The ionization energy is 8.97 eV for iridium (Ir), 8.96 eV for platinum (Pt), 9.23 eV for gold (Au), 10.44 eV for mercury (Hg), 6.11 eV for thallium (Tl), 7.42 eV for lead (Pb), 7.29 eV for bismuth (Bi), 8.42 eV for polonium (Po), 9.32 eV for astatine (At) and 10.75 eV for radon (Rn).